Calculated properties

crystal	space group	system	method	remark	result	experiment
TiPd3Zn2H	Cmmm, No. 65	-	DFT (r2SCAN)	-	magnetic moment 0.00 Bohr magnetons per atom	-
MgGeO3 ilmenite	-	-	PBE+D3	doubtful: it includes the strain energy of another functional's geometry	formation energy per atom -2.20 eV per atom	MgGeO3 (phase not stated): formation enthalpy = -1208.3 kJ/mol (298 K)
Mn3GeN	Pm-3m, No. 221	-	DFT (r2SCAN)	-	maximum atomic magnetic moment μ_max 3.23 μ_B; magnetization 0.66 T; magnitude of the spin polarization at the Fermi level 18 %; energy of the lowest non-ferromagnetic order relative to the ferromagnetic state -192 meV per magnetic atom	Mn3GeN (T4 tetragonal, I4/mcm): saturation moment per atom = 0.158 μB (approximate, extrapolated to 0 K and infinite field)
MnPd2Zn	P4/mmm, No. 123	-	DFT (r2SCAN)	-	formation energy per atom -0.57 eV per atom	-
LaMnI	P-3m1, No. 164	-	r²SCAN+rVV10	-	mean atomic volume 32.4 Å³ per atom	-
WAlN2	P3m1, No. 156	-	PET-OMAD-S (machine-learned potential)	-	mean atomic volume 11.0 Å³ per atom	-
Rb3GeS3	C2/m, No. 12	-	r²SCAN+rVV10	-	density 3.30 g cm⁻³; signed distance to the hull of all other phases (positive above) -20 meV/atom; cohesion energy 3.48 eV per atom	-
Sn2Ge3Si7	Cm, No. 8	-1.5% [001] uniaxial strain	DFT (r2SCAN)	-	a-axis length 21.02 Å; cell length b 3.968 Å; cell length c 6.496 Å; density 3.997 g cm⁻³; average nearest-neighbor distance 2.411 Å; smallest first-neighbour distance of silicon 2.356 Å	-
delafossite AgInO2	-	-1% biaxial strain parallel to (0001)	PBEsol on HSE06 bands + spin-orbit coupling	-	direction-averaged μe at 300 K 347.5 cm²/(V s); average electron mobility μe parallel to the strain plane at 300 K 301.7 cm²/(V s); out-of-plane electron mobility at 300 K under in-plane strain 439.1 cm²/(V s); one-third of the trace of the hole mobility tensor at 300 K 21.13 cm²/(V s); 300 K average hole mobility in the plane of the applied strain 22.32 cm²/(V s); hole mobility perpendicular to the strained plane at 300 K 18.75 cm²/(V s)	AgInO2 (delafossite, R-3m): electron mobility = 1.4 cm²/(V s) (film, 3.3e+20 carriers per cm³, 298 K, Hall mobility, Sn-doped, degenerate n-type)
Sr2NiRuO6	Fm-3m, No. 225	-	DFT (r2SCAN)	-	density 6.06 g cm⁻³; cohesion energy 5.16 eV per atom; total density of states (TDOS) at EF 0.535 per eV per atom	-
Sc2Fe2SiP	Pmc21, No. 26	-	DFT (r2SCAN)	-	current spin polarization along the optimal direction 0.0 %; maximal altermagnetic spin-splitting energy 0.00 eV; mean altermagnetic band splitting 0.000 eV; stabilization energy of the best altermagnetic state over the best non-altermagnetic state -22.7 meV per magnetic atom	-
InGa2PAs2	P3m1, No. 156	(11-20) facet, 8.1 Å thick film	PW91	-	theoretical Eg (direct) 1.314 eV	-
rutile PtO2	-	-	rev-vdW-DF2	-	density 11.29 g cm⁻³; signed distance to the hull of all other phases (positive above) 47 meV/atom	PtO2 (P-3m1): density = 10.2 g/cm³
calcite-type InBO3	-	-	a calculation of effective masses (r²SCAN on HSE06's structure, without spin-orbit coupling)	-	hole effective mass in the lightest direction 1.37 m_0; effective hole mass mh* along the direction of largest mass 4.02 m_0; splitting between the top two valence bands at the VBM 0.59 eV; smallest r2SCAN-calculated vertical energy difference between the electron band and the next band near the CB edge 3.38 eV; closest approach in energy of the top valence band to the next lower band around the VBM 0.18 eV	-
Na2ZnSe2	Ibam, No. 72	-	r²SCAN+rVV10	-	hot-electron cooling rate −dE/dt from polar LO-phonon emission 1.632 eV/ps; polar optical phonon (POP) emission time τem for hot electrons 10.6 fs; hot-electron effective mass 0.230 m_0; 1/ε∞ − 1/ε_0 entering the cooling rate 0.1181	-
Rb4OF2	Cmmm, No. 65	-	DFT (r2SCAN)	-	magnetic moment 0.00 Bohr magnetons per atom	-
NaHSe	P63mc, No. 186	-	DFT (r2SCAN)	-	density 1.91 g cm⁻³; signed distance to the hull of all other phases (positive above) 90 meV/atom; cohesion energy 2.60 eV per atom	-
α-YC2	-	at 6 GPa	DFT-PBEsol	-	theoretical energy gap 0.00 eV	YC2 (CaC2 type (C11a), body-centred tetragonal, I4/mmm) at ambient pressure: band gap = 0 eV (a metal, no gap)
xenotime-type DyAsO4	-	-	hybrid DFT (HSE06)	4f levels left out	theoretical energy gap 6.27 eV	-
AlB2-type YB2	-	-	PET-OMAD-S (machine-learned potential)	-	second-order elastic constant C44 153.9 GPa; Poisson's ratio (Hill) 0.152; aggregate compressional wave velocity VP 8.107 km/s; polycrystalline shear wave velocity 5.195 km/s; Debye temperature from elastic constants 745.6 K	-
Rh3Pd/Ru(0001), 115 °C, 2000 Pa	-	-	PBE	-	minimum exchange energy with the second layer 0.43 eV; activation barrier for the O + H reaction 1.29 eV; ΔE‡(OH + H) 0.87 eV; common logarithm of the cleaning duration in seconds 2.11	-
rocksalt ZrC	Fm-3m, No. 225	at 6 GPa	DFT (r2SCAN)	-	DOS within ~0.2 eV of EF 0.133 states/eV per atom; direction-averaged Drude plasma frequency 3.217 eV; direction-averaged resistivity scaling figure of merit (ρ0λ) 33.11 10⁻¹⁶ Ω m²	-
Sr2ScRuO6	I4/m, No. 87	-	DFT (r2SCAN)	-	maximum atomic magnetic moment μ_max 1.54 μ_B; magnetization 0.00 T; energy of the lowest non-ferromagnetic order relative to the ferromagnetic state -63.7 meV per magnetic atom	Sr2ScRuO6 (P21/c): ordered moment = 1.97 μB (for Ru, 3 K, neutron powder diffraction)
MnTi2O4	P41, No. 76	-	r²SCAN+U+rVV10	-	maximum atomic magnetic moment μ_max 4.00 μ_B; magnetization 0.43 T; energy of the lowest non-ferromagnetic order relative to the ferromagnetic state -24 meV per magnetic atom	-